## AgInCr4Se8 (F-43m)
r2SCAN results
isochoric heat capacity CV at T = 50 K: 99 J/(mol K)
isochoric heat capacity CV at T = 100 K: 218 J/(mol K)
isochoric heat capacity CV at T = 200 K: 305 J/(mol K)
isochoric heat capacity CV at T = 298 K: 328 J/(mol K)
isochoric heat capacity CV at T = 600 K: 343 J/(mol K)
isochoric heat capacity CV at T = 1000 K: 347 J/(mol K)

## AtCl3 (Cmc21)
r²SCAN+rVV10 results
isochoric heat capacity CV at T = 50 K: 47.2 J/(mol K)
isochoric heat capacity CV at T = 100 K: 72.4 J/(mol K)
isochoric heat capacity CV at T = 200 K: 90.0 J/(mol K)
isochoric heat capacity CV at T = 298 K: 94.8 J/(mol K)
isochoric heat capacity CV at T = 600 K: 98.4 J/(mol K)
isochoric heat capacity CV at T = 1000 K: 99.2 J/(mol K)

## CsNiI3 (P63/mmc)
r²SCAN+U+rVV10 results
isochoric heat capacity CV at T = 50 K: 81.5 J/(mol K)
isochoric heat capacity CV at T = 100 K: 109.5 J/(mol K)
isochoric heat capacity CV at T = 200 K: 120.5 J/(mol K)
isochoric heat capacity CV at T = 298 K: 123.0 J/(mol K)
isochoric heat capacity CV at T = 600 K: 124.0 J/(mol K)
isochoric heat capacity CV at T = 1000 K: 124.5 J/(mol K)

## Cd3Te2S (P3m1)
r²SCAN+rVV10 results
isochoric heat capacity CV at T = 50 K: 70.2 J/(mol K)
isochoric heat capacity CV at T = 100 K: 113.4 J/(mol K)
isochoric heat capacity CV at T = 200 K: 138.0 J/(mol K)
isochoric heat capacity CV at T = 298 K: 144.0 J/(mol K)
isochoric heat capacity CV at T = 600 K: 148.2 J/(mol K)
isochoric heat capacity CV at T = 1000 K: 149.4 J/(mol K)

## CuTeSeCl (P21/c)
r²SCAN+rVV10 results
isochoric heat capacity CV at T = 50 K: 40.0 J/(mol K)
isochoric heat capacity CV at T = 100 K: 71.6 J/(mol K)
isochoric heat capacity CV at T = 200 K: 90.8 J/(mol K)
isochoric heat capacity CV at T = 298 K: 95.6 J/(mol K)
isochoric heat capacity CV at T = 600 K: 98.8 J/(mol K)
isochoric heat capacity CV at T = 1000 K: 99.2 J/(mol K)

## Nb2O3 (R-3)
r2SCAN results
isochoric heat capacity CV at T = 50 K: 8.0 J/(mol K)
isochoric heat capacity CV at T = 100 K: 32.5 J/(mol K)
isochoric heat capacity CV at T = 200 K: 75.0 J/(mol K)
isochoric heat capacity CV at T = 298 K: 96.0 J/(mol K)
isochoric heat capacity CV at T = 600 K: 116.0 J/(mol K)
isochoric heat capacity CV at T = 1000 K: 121.5 J/(mol K)

## gamma-Nb4N3 (I4/mmm)
r2SCAN results
isochoric heat capacity CV at T = 50 K: 23.8 J/(mol K)
isochoric heat capacity CV at T = 100 K: 66.5 J/(mol K)
isochoric heat capacity CV at T = 200 K: 112.7 J/(mol K)
isochoric heat capacity CV at T = 298 K: 138.6 J/(mol K)
isochoric heat capacity CV at T = 600 K: 163.8 J/(mol K)
isochoric heat capacity CV at T = 1000 K: 170.1 J/(mol K)

## Sc3InS6 (R3)
r2SCAN results
isochoric heat capacity CV at T = 50 K: 48 J/(mol K)
isochoric heat capacity CV at T = 100 K: 128 J/(mol K)
isochoric heat capacity CV at T = 200 K: 203 J/(mol K)
isochoric heat capacity CV at T = 298 K: 226 J/(mol K)
isochoric heat capacity CV at T = 600 K: 243 J/(mol K)
isochoric heat capacity CV at T = 1000 K: 247 J/(mol K)

## OsPS (P21/c)
r2SCAN results
isochoric heat capacity CV at T = 50 K: 6.6 J/(mol K)
isochoric heat capacity CV at T = 100 K: 23.7 J/(mol K)
isochoric heat capacity CV at T = 200 K: 50.1 J/(mol K)
isochoric heat capacity CV at T = 298 K: 61.5 J/(mol K)
isochoric heat capacity CV at T = 600 K: 71.1 J/(mol K)
isochoric heat capacity CV at T = 1000 K: 73.5 J/(mol K)

## MgO (P63/mmc)
r2SCAN results
isochoric heat capacity CV at T = 50 K: 1.0 J/(mol K)
isochoric heat capacity CV at T = 100 K: 8.2 J/(mol K)
isochoric heat capacity CV at T = 200 K: 26.8 J/(mol K)
isochoric heat capacity CV at T = 298 K: 36.8 J/(mol K)
isochoric heat capacity CV at T = 600 K: 46.0 J/(mol K)
isochoric heat capacity CV at T = 1000 K: 48.4 J/(mol K)
measured: MgO (Fm-3m): heat capacity = 35.4 J/(mol K) (Kodak Irtran 5)

## BaMoO4 (I41/amd)
r2SCAN results
isochoric heat capacity CV at T = 50 K: 36.6 J/(mol K)
isochoric heat capacity CV at T = 100 K: 69.0 J/(mol K)
isochoric heat capacity CV at T = 200 K: 100.2 J/(mol K)
isochoric heat capacity CV at T = 298 K: 115.8 J/(mol K)
isochoric heat capacity CV at T = 600 K: 137.4 J/(mol K)
isochoric heat capacity CV at T = 1000 K: 144.6 J/(mol K)
measured: BaMoO4 (I41/a): heat capacity = 118.4 J/(mol K) (298.15 K, low-temperature calorimetry)

## ordered MgSe0.8S0.2 (Immm)
r2SCAN results
isochoric heat capacity CV at T = 50 K: 11.6 J/(mol K)
isochoric heat capacity CV at T = 100 K: 30.0 J/(mol K)
isochoric heat capacity CV at T = 200 K: 43.2 J/(mol K)
isochoric heat capacity CV at T = 298 K: 46.6 J/(mol K)
isochoric heat capacity CV at T = 600 K: 49.0 J/(mol K)
isochoric heat capacity CV at T = 1000 K: 49.6 J/(mol K)

## L1₁-ordered PtCu
r2SCAN results
isochoric heat capacity CV at T = 50 K: 17.2 J/(mol K)
isochoric heat capacity CV at T = 100 K: 35.4 J/(mol K)
isochoric heat capacity CV at T = 200 K: 45.4 J/(mol K)
isochoric heat capacity CV at T = 298 K: 47.8 J/(mol K)
isochoric heat capacity CV at T = 600 K: 49.4 J/(mol K)
isochoric heat capacity CV at T = 1000 K: 49.6 J/(mol K)

## CdI2 (R-3m)
r²SCAN+rVV10 results
isochoric heat capacity CV at T = 50 K: 48.6 J/(mol K)
isochoric heat capacity CV at T = 100 K: 66.3 J/(mol K)
isochoric heat capacity CV at T = 200 K: 72.6 J/(mol K)
isochoric heat capacity CV at T = 298 K: 73.8 J/(mol K)
isochoric heat capacity CV at T = 600 K: 74.7 J/(mol K)
isochoric heat capacity CV at T = 1000 K: 74.7 J/(mol K)
measured: CdI2 (α, hexagonal): heat capacity = 80 J/(mol K)

## scheelite-type SmAsO4
r2SCAN results
isochoric heat capacity CV at T = 50 K: 16.2 J/(mol K)
isochoric heat capacity CV at T = 100 K: 46.2 J/(mol K)
isochoric heat capacity CV at T = 200 K: 87.0 J/(mol K)
isochoric heat capacity CV at T = 298 K: 109.8 J/(mol K)
isochoric heat capacity CV at T = 600 K: 136.2 J/(mol K)
isochoric heat capacity CV at T = 1000 K: 144.6 J/(mol K)

## Ni2P5O15 (P2/c)
r²SCAN+U results
isochoric heat capacity CV at T = 50 K: 51 J/(mol K)
isochoric heat capacity CV at T = 100 K: 141 J/(mol K)
isochoric heat capacity CV at T = 200 K: 271 J/(mol K)
isochoric heat capacity CV at T = 298 K: 350 J/(mol K)
isochoric heat capacity CV at T = 600 K: 469 J/(mol K)
isochoric heat capacity CV at T = 1000 K: 515 J/(mol K)

## CaNb2F12 (C2)
r²SCAN+rVV10 results
isochoric heat capacity CV at T = 50 K: 84 J/(mol K)
isochoric heat capacity CV at T = 100 K: 170 J/(mol K)
isochoric heat capacity CV at T = 200 K: 261 J/(mol K)
isochoric heat capacity CV at T = 298 K: 306 J/(mol K)
isochoric heat capacity CV at T = 600 K: 352 J/(mol K)
isochoric heat capacity CV at T = 1000 K: 366 J/(mol K)

## Ca5Al2P6 (Pbam)
r2SCAN results
isochoric heat capacity CV at T = 50 K: 48 J/(mol K)
isochoric heat capacity CV at T = 100 K: 155 J/(mol K)
isochoric heat capacity CV at T = 200 K: 257 J/(mol K)
isochoric heat capacity CV at T = 298 K: 290 J/(mol K)
isochoric heat capacity CV at T = 600 K: 316 J/(mol K)
isochoric heat capacity CV at T = 1000 K: 321 J/(mol K)

## La4SbTe2Se (P2/m)
r²SCAN+rVV10 results
isochoric heat capacity CV at T = 50 K: 99.2 J/(mol K)
isochoric heat capacity CV at T = 100 K: 162.4 J/(mol K)
isochoric heat capacity CV at T = 200 K: 188.8 J/(mol K)
isochoric heat capacity CV at T = 298 K: 194.4 J/(mol K)
isochoric heat capacity CV at T = 600 K: 198.4 J/(mol K)
isochoric heat capacity CV at T = 1000 K: 199.2 J/(mol K)

## BaSi2O5 (Pnma)
r2SCAN results
isochoric heat capacity CV at T = 50 K: 32.0 J/(mol K)
isochoric heat capacity CV at T = 100 K: 60.8 J/(mol K)
isochoric heat capacity CV at T = 200 K: 103.2 J/(mol K)
isochoric heat capacity CV at T = 298 K: 131.2 J/(mol K)
isochoric heat capacity CV at T = 600 K: 172.8 J/(mol K)
isochoric heat capacity CV at T = 1000 K: 188.8 J/(mol K)
measured: heat capacity = 32.05 cal/(mol K) (298 K)

## K2PbNi(NO2)6 (Fm-3)
r²SCAN+U results
isochoric heat capacity CV at T = 50 K: 132 J/(mol K)
isochoric heat capacity CV at T = 100 K: 246 J/(mol K)
isochoric heat capacity CV at T = 200 K: 343 J/(mol K)
isochoric heat capacity CV at T = 298 K: 389 J/(mol K)
isochoric heat capacity CV at T = 600 K: 471 J/(mol K)
isochoric heat capacity CV at T = 1000 K: 513 J/(mol K)

## ZrNi2Si2 (I4/mmm)
r2SCAN results
isochoric heat capacity CV at T = 50 K: 18.0 J/(mol K)
isochoric heat capacity CV at T = 100 K: 54.5 J/(mol K)
isochoric heat capacity CV at T = 200 K: 93.5 J/(mol K)
isochoric heat capacity CV at T = 298 K: 108.0 J/(mol K)
isochoric heat capacity CV at T = 600 K: 120.0 J/(mol K)
isochoric heat capacity CV at T = 1000 K: 123.0 J/(mol K)

## CoRhF6 (P-1)
r²SCAN+U results
isochoric heat capacity CV at T = 50 K: 27.2 J/(mol K)
isochoric heat capacity CV at T = 100 K: 74.4 J/(mol K)
isochoric heat capacity CV at T = 200 K: 135.2 J/(mol K)
isochoric heat capacity CV at T = 298 K: 163.2 J/(mol K)
isochoric heat capacity CV at T = 600 K: 188.8 J/(mol K)
isochoric heat capacity CV at T = 1000 K: 195.2 J/(mol K)

## NaYSiO4 (Pnma)
r2SCAN results
isochoric heat capacity CV at T = 50 K: 15.4 J/(mol K)
isochoric heat capacity CV at T = 100 K: 51.8 J/(mol K)
isochoric heat capacity CV at T = 200 K: 99.4 J/(mol K)
isochoric heat capacity CV at T = 298 K: 126.0 J/(mol K)
isochoric heat capacity CV at T = 600 K: 157.5 J/(mol K)
isochoric heat capacity CV at T = 1000 K: 168.0 J/(mol K)